crystal & space group & case & method & remark & result & measured \\
\hline
KMg₂P₃Zn₂ & R-3m, #166 & - & GGA-PBEsol & - & m*_e along the lightest axis 0.42 mₑ; largest principal value of the conduction-band effective mass tensor 0.44 mₑ; electron DOS mass 0.85 mₑ; energy separation to the next conduction band at the CBM 0.70 eV; smallest splitting between the lowest and next conduction bands near the conduction band minimum 0.65 eV; lowest hole effective mass in any crystal direction 0.33 mₑ & - \\
Br₃Cs₃I₂V & Cmcm, #63 & - & r2SCAN+U & - & mass density 4.12 g/cc; ΔE vs. competing phases 41 meV/atom & - \\
cubic F₆GeRb₂ & - & - & PBE0 & - & mean atomic volume 18.1 Å³ per atom & F6GeRb2 (P63mc): volume = 16.35 Å³/atom (diffraction) \\
F₄Tl₂Zn & I4/mmm, #139 & - & HSE & - & theoretical smallest direct band-gap energy E_g,dir 4.79 eV & - \\
Ce₂O₁₃U₅ & C2, #5 & - & r2SCAN+U & the magnetic order is undecided & largest site-resolved magnetic moment 1.70 μ_B; μ_0M 0.47 T; energy change from FM to the most stable non-FM ordering 0.0 meV per magnetic atom & - \\
TaRe2 & P-3m1 & - & GGA-PBEsol & - & compression modulus 324 GPa & - \\
BaF₃Li & Pm-3m, #221 & at a pressure of 6 GPa & LDA & - & theoretical VBM–CBM gap 6.68 eV & BaF3Li (Pm-3m) at ambient pressure: optical gap = 10.08 eV (single crystal, VUV absorption edge) \\
Al₆LaY & P-6m2, #187 & - & r²SCAN & - & density of states within about 0.2 eV of the Fermi energy 0.303 states/eV per atom & - \\
D022-Ga₃Ti & - & - & linear response in r2SCAN & - & electron-phonon coupling constant λ 0.23 & - \\
Ni₂P₂ScTi & P2₁/m, #11 & - & r²SCAN & the magnetic order is undecided & net spin moment 0.12 μB/atom & - \\
BiOS₂Sb & P4/nmm, #129 & - & r2SCAN+rVV10 & - & electron DOS mass 1.31 mₑ; m*_e along the lightest axis 0.12 mₑ; largest principal value of the conduction-band effective mass tensor 9.65 mₑ; energy separation to the next conduction band at the CBM 0.13 eV; DOS effective mass m_d* for holes 0.53 mₑ; lowest hole effective mass in any crystal direction 0.04 mₑ & - \\
AsBr₃Ca₃ & Pm-3m, #221 & - & r2SCAN+rVV10 & - & net spin moment 0.00 μB/atom & - \\
alpha-CW & - & - & r²SCAN & - & phonon contribution to the basal-plane electrical resistivity at room temperature 12.95 μΩ cm; e-ph resistivity at room temperature (I ∥ c) 12.60 μΩ cm; EPC constant λ 0.159; electron mean free path λ (300 K) 25.15 nm & resistivity = 19.2 μΩ cm (CW type), resistivity = 20 μΩ cm (298 K) \\
MgRhTe & F-43m, #216 & - & r²SCAN & - & mean atomic volume 20.0 Å³ per atom & - \\
TiSiO4 & P2 & +2.4% biaxial strain in the (001) plane & revTPSS & doubtful & hole conductivity effective mass (directional harmonic mean) 1.978 mₑ & - \\
GaInN₃Sc & P3m1, #156 & - & GGA-PBEsol & - & elastic Debye temperature θ_D 588.4 K & - \\